{"formula": "AuSiAs", "sg": "C2", "case": "holes", "xc": "HSE06+SOC", "maximum PF/τ at room temperature [×10¹⁰ W/(m K² s)]": 23, "maximum PF/τ at 600 K [×10¹⁰ W/(m K² s)]": 67, "maximum PF/τ at 900 K [×10¹⁰ W/(m K² s)]": 110}
{"formula": "NpRb2S6Ta", "sg": "R-3m, no. 166", "xc": "r²SCAN+rVV10", "average partial charge on rubidium by Bader partitioning [e]": 0.85, "average partial charge on neptunium by Bader partitioning [e]": 1.98, "average partial charge on tantalum by Bader partitioning [e]": 2.20, "average partial charge on sulfur by Bader partitioning [e]": -0.98}
{"formula": "H29I2Na5O24", "sg": "P-1, no. 2", "xc": "r²SCAN+rVV10", "iodine electric field gradient (V_zz) [×10²¹ V/m²]": 10.2, "quadrupole asymmetry parameter for iodine": 0.43, "absolute value of eQV_zz/h at the iodine nucleus [MHz]": 170, "highest ν_NQR(I) [MHz]": 49.2}
{"formula": "CuMo6Ti5", "sg": "Immm, no. 71", "xc": "GGA-PBEsol", "remark": "without LO-TO splitting", "highest Γ-point phonon frequency [1/cm]": 292}
{"formula": "AgBaBi", "sg": "P6_3/mmc, no. 194", "xc": "HISS", "atomic volume [Å³/atom]": 33.3, "experiment": "volume = 32.17 Å³/atom (293 K, diffraction)"}
{"formula": "ferroelectric orthorhombic zirconium(IV) oxide", "xc": "r²SCAN with HSE06 band edges", "remark": "only lower bounds", "p-type pinning energy E_pin(p) − E_VBM [eV]": 1.11, "n-type doping limit below the CBM [eV]": 0.01}
{"formula": "Ir4Mg8Sr", "sg": "I4/mmm, no. 139", "xc": "r²SCAN", "elastic stiffness C11 [GPa]": 155, "elastic stiffness C12 [GPa]": 33.3, "elastic stiffness C13 [GPa]": 81.7, "elastic stiffness C44 [GPa]": 25.2, "elastic stiffness C66 [GPa]": 26.4}
{"formula": "F5MnZn", "sg": "P2_1/c, no. 14", "xc": "HSE06", "maximum absolute site-projected moment within Mn spheres [μ_B]": 3.25}
{"formula": "Au2CuF8", "sg": "P2_1/c, no. 14", "xc": "r²SCAN", "distance to the convex hull [meV atom⁻¹]": 0.0, "cohesive energy E_c [eV per atom]": 2.98, "theoretical density [g/cc]": 6.69, "DFT+SOC formation energy [eV per atom]": -1.390}
{"formula": "HfRh2Zn", "sg": "Fm-3m, no. 225", "case": "neutral Zn monovacancy, vs. pure elements, 32 atoms/cell", "xc": "PET-OMat-S (machine-learned potential)", "formation energy E_f [eV]": 2.37}
{"formula": "AgBr6TcTl", "sg": "P312, no. 149", "xc": "r²SCAN+rVV10", "thallium electric field gradient (V_zz) [×10²¹ V/m²]": -2.07, "quadrupole asymmetry parameter for thallium": 0.52, "silver electric field gradient (V_zz) [×10²¹ V/m²]": 1.67, "quadrupole asymmetry parameter for silver": 0.07, "technetium electric field gradient (V_zz) [×10²¹ V/m²]": 0.22, "quadrupole asymmetry parameter for technetium": 0.44}
{"formula": "In2TlZr3", "sg": "P4/mmm, no. 123", "xc": "r²SCAN", "density of states at the Fermi level with spin-orbit coupling [per eV per atom]": 0.57}